Calculated properties

Pd$_{10}$AlGaAs$_{2}$ (I4/mmm, #139) | PBEsol+DMFT | electronic specific heat coefficient C$_{el}$/T 4.51 mJ/(mol K²)
Ru$_{2}$V$_{2}$CN$_{3}$ (Cmmm, #65), constrained to the Ti$_{2}$V$_{2}$CN$_{3}$ lattice | PBEsol+DMFT | electronic specific heat coefficient C$_{el}$/T 10.840 mJ/(mol K²)
CoNiV$_{2}$Sb$_{4}$ (P$\bar{3}$m1, #164), ε$_{biax}$ = +1.5% in the (0001) plane, all other strains zero | PBEsol+DMFT | electronic specific heat coefficient C$_{el}$/T 27.072 mJ/(mol K²)
NbPt$_{2}$Cu (I4/mmm, #139) | DFT (r2SCAN) | E$_{hull}$ 26 meV atom⁻¹ | crystal binding energy relative to isolated atoms 6.00 eV atom⁻¹ | total DOS at the Fermi energy 0.41 per eV per atom | unrenormalised electronic heat capacity coefficient 3.84 mJ/(mol K²) | volumetric mass density 15.3 g cm⁻³ | formation energy with SOC -0.567 eV atom⁻¹
RuO$_{2}$ (Pa$\bar{3}$, #205) | PBEsol+DMFT | electronic specific heat coefficient C$_{el}$/T 9.144 mJ/(mol K²); vs experimental value: RuO2 (P42/mnm): Sommerfeld coefficient 5.13 mJ/(mol K²) (from 1.1 to 10 K, from the heat capacity, on a single crystal)
Li$_{6}$Pb$_{2}$O$_{7}$ (P$\bar{1}$, #2) | DFT (r2SCAN) | isochoric heat capacity C$_{V}$ at T = 50 K 40 J/(mol K) | isochoric heat capacity C$_{V}$ at T = 100 K 110 J/(mol K) | isochoric heat capacity C$_{V}$ at T = 200 K 230 J/(mol K) | isochoric heat capacity C$_{V}$ at T = 298 K 291 J/(mol K) | isochoric heat capacity C$_{V}$ at T = 600 K 350 J/(mol K) | isochoric heat capacity C$_{V}$ at T = 1000 K 364 J/(mol K)
VCo5Ga2 (I4/mmm) | DFT (r2SCAN) | E$_{hull}$ 76 meV atom⁻¹ | crystal binding energy relative to isolated atoms 4.38 eV atom⁻¹ | total DOS at the Fermi energy 0.58 per eV per atom | unrenormalised electronic heat capacity coefficient 10.88 mJ/(mol K²) | volumetric mass density 8.64 g cm⁻³
eta carbide (Fe$_{2}$C) | PBEsol+DMFT | electronic specific heat coefficient C$_{el}$/T 39.90 mJ/(mol K²)